{"compound": "Ti2PdNiSi4", "space_group": "Pm", "system": "Zr substituting for Ti (7-fold site), 1 in 8", "method": "DFT-PBEsol", "density of states within about 0.4 eV of the Fermi level [states/eV per atom]": 0.422}
{"compound": "HfCoIn5", "space_group": "P4/mmm, No. 123", "system": "substitutional Al on the In site (12-fold site), substituted fraction x = 1/20", "method": "r²SCAN+rVV10+SOC", "density of states within about 0.4 eV of the Fermi level [states/eV per atom]": 0.429}
{"compound": "Ta2NbW9", "space_group": "Immm, No. 71", "method": "SOGGA11", "density of states within about 0.4 eV of the Fermi level [states/eV per atom]": 0.429}
{"compound": "Ta6CuC3S6", "space_group": "C2/m, No. 12", "method": "DFT-PBEsol", "density of states within about 0.4 eV of the Fermi level [states/eV per atom]": 0.267}
{"compound": "Li2MgNi3H9", "space_group": "P-3m1", "method": "DFT-r2SCAN", "density of states within about 0.4 eV of the Fermi level [states/eV per atom]": 0.133}
{"compound": "V2Ni5Pd", "space_group": "I4/mmm, No. 139", "method": "DFT (LDA)", "density of states within about 0.4 eV of the Fermi level [states/eV per atom]": 1.204, "spin polarisation near the Fermi level [%]": 50.81, "largest spin moment on one atom [μB]": 0.899}
{"compound": "Sr3Zn8Ga3", "space_group": "P-1, No. 2", "system": "neutral Ga-site vacancy (5-fold site), 28-atom host supercell", "method": "DFT-HSE06", "density of states within about 0.4 eV of the Fermi level [states/eV per atom]": 0.333}
{"compound": "Mg2NbO3", "space_group": "Immm", "system": "on the lattice of Mg2VO3", "method": "DFT-r2SCAN", "density of states within about 0.4 eV of the Fermi level [states/eV per atom]": 0.325, "highest zone-centre vibration of the computed cell [cm⁻¹]": 601.5}
{"compound": "TaNbPt4Al6", "space_group": "I4/mmm, No. 139", "method": "optPBE-vdW", "density of states within about 0.4 eV of the Fermi level [states/eV per atom]": 0.343}
{"compound": "FePt2", "space_group": "I4_1/amd, No. 141", "system": "FM spin arrangement", "method": "DFT-r2SCAN", "density of states within about 0.4 eV of the Fermi level [states/eV per atom]": 0.642, "spin polarisation near the Fermi level [%]": -37.47, "largest spin moment on one atom [μB]": 3.415}
{"compound": "Sc3Pd12Sn", "space_group": "P4/mmm, No. 123", "method": "optB88-vdW", "density of states within about 0.4 eV of the Fermi level [states/eV per atom]": 0.617}
{"compound": "Y2IrIn", "space_group": "P4/mmm", "method": "DFT-HSE06", "density of states within about 0.4 eV of the Fermi level [states/eV per atom]": 0.447}
{"compound": "Nb2Sn3Pb", "space_group": "Fdd2, No. 43", "method": "DFT-r2SCAN", "density of states within about 0.4 eV of the Fermi level [states/eV per atom]": 0.506, "shear modulus (Hill average) [GPa]": 46.58, "Young's modulus (Hill average) [GPa]": 120.9, "energy of mixing from NbSn2 and NbPb2 in the Fddd structure [meV/atom]": 8.726, "Poisson's ratio (Hill average)": 0.298, "longitudinal speed of sound in a polycrystal [km/s]": 4.236}
{"compound": "EuRhSi3", "space_group": "I4mm, No. 107", "system": "neutral Eu-site vacancy, 25-atom host supercell", "method": "DFT-r2SCAN", "density of states within about 0.4 eV of the Fermi level [states/eV per atom]": 0.968, "spin polarisation near the Fermi level [%]": 60.80, "net spin moment of the cell [μB]": 26.7, "largest spin moment on one atom [μB]": 6.359}
{"compound": "Au4In3Sb", "space_group": "Pmm2, No. 25", "system": "substitutional Hg on the Au site (next to 2 Au, 3 In and 4 Sb), x_Hg = 25%", "method": "DFT-HSE06", "density of states within about 0.4 eV of the Fermi level [states/eV per atom]": 0.318}
{"compound": "tetragonal MnN", "method": "DFT-PBEsol", "density of states within about 0.4 eV of the Fermi level [states/eV per atom]": 0.541, "largest spin moment on one atom [μB]": 2.920, "measured": "MnN (theta-MnN, tetragonally distorted NaCl type, I4/mmm): ordered moment = 3.3 μB (for Mn, 300 K, neutron powder diffraction)"}
{"compound": "Ba4Mg2CuAuSn4", "space_group": "Imm2", "method": "DFT-PBEsol", "density of states within about 0.4 eV of the Fermi level [states/eV per atom]": 0.776}
{"compound": "AlB2-type MgB2", "space_group": "P6/mmm, No. 191", "method": "PBEsol+SOC", "density of states within about 0.4 eV of the Fermi level [states/eV per atom]": 0.229}
{"compound": "PtSSe", "space_group": "P3m1", "method": "rev-vdW-DF2", "density of states within about 0.4 eV of the Fermi level [states/eV per atom]": 0.236}
{"compound": "MnSn2SbO8", "space_group": "Cmmm, No. 65", "system": "substitutional Bi on the Sn site, substituted fraction x = 1/4", "method": "DFT-r2SCAN", "density of states within about 0.4 eV of the Fermi level [states/eV per atom]": 0.096, "spin polarisation near the Fermi level [%]": 59.95, "net spin moment of the cell [μB]": 7.002, "largest spin moment on one atom [μB]": 3.420}
{"compound": "PdCuSn4", "space_group": "Fmmm", "system": "neutral Sn-on-Pd antisite, 24-atom cell", "method": "r²SCAN+SOC", "remark": "doubtful", "density of states within about 0.4 eV of the Fermi level [states/eV per atom]": 0.396}
{"compound": "WMo4Si3", "space_group": "I4/mcm, No. 140", "method": "DFT (LDA)", "density of states within about 0.4 eV of the Fermi level [states/eV per atom]": 0.640}
{"compound": "LaAuCu2", "space_group": "Cmcm, No. 63", "method": "DFT-PBEsol", "density of states within about 0.4 eV of the Fermi level [states/eV per atom]": 0.536}
{"compound": "W3TaS6Se2", "space_group": "P3m1", "method": "DFT (LDA)", "density of states within about 0.4 eV of the Fermi level [states/eV per atom]": 0.192}
{"compound": "Pd4Mg3In5", "space_group": "P-43m, No. 215", "method": "DFT (LDA)", "density of states within about 0.4 eV of the Fermi level [states/eV per atom]": 0.435}
{"compound": "ordered Sr0.5Ca1.5Zn", "space_group": "P4mm, No. 99", "system": "neutral Sr-site vacancy, 24-atom host supercell", "method": "HSE03", "density of states within about 0.4 eV of the Fermi level [states/eV per atom]": 0.778}
{"compound": "WNb10", "space_group": "C2/m", "system": "on the lattice of WMo10", "method": "DFT-PBEsol", "density of states within about 0.4 eV of the Fermi level [states/eV per atom]": 1.086}
{"compound": "Co2Al3", "space_group": "I4/mmm", "system": "Zn substituting for Co, 1 in 10", "method": "HISS", "density of states within about 0.4 eV of the Fermi level [states/eV per atom]": 0.100, "spin polarisation near the Fermi level [%]": 56.77, "net spin moment of the cell [μB]": 8.002, "largest spin moment on one atom [μB]": 1.417}
{"compound": "FeCo3Ga2", "space_group": "P4/mmm, No. 123", "system": "substitutional Cu on the Fe site, substituted fraction x = 1/4", "method": "DFT-r2SCAN", "remark": "doubtful: the cells may be in different spin or electronic states, so their differences needn't come from the stated change", "density of states within about 0.4 eV of the Fermi level [states/eV per atom]": 0.469, "spin polarisation near the Fermi level [%]": -24.07, "net spin moment of the cell [μB]": 16.12}
{"compound": "B2 VRu", "space_group": "Pm-3m, No. 221", "method": "DFT-r2SCAN", "remark": "doubtful: the cells may be in different spin or electronic states, so their differences needn't come from the stated change", "density of states within about 0.4 eV of the Fermi level [states/eV per atom]": 1.541}
{"compound": "Pd5SnGe", "space_group": "P4/mmm, No. 123", "system": "neutral Sn-site vacancy, 28-atom host supercell", "method": "DFT-r2SCAN", "density of states within about 0.4 eV of the Fermi level [states/eV per atom]": 0.364}
{"compound": "Ca3RuFe2O9", "space_group": "P4/mmm, No. 123", "system": "keeping the Sr3RuFe2O9 lattice", "method": "PBEsol+SOC", "density of states within about 0.4 eV of the Fermi level [states/eV per atom]": 0.417, "largest spin moment on one atom [μB]": 2.865, "largest orbital moment on one atom, in size [μB]": 0.028}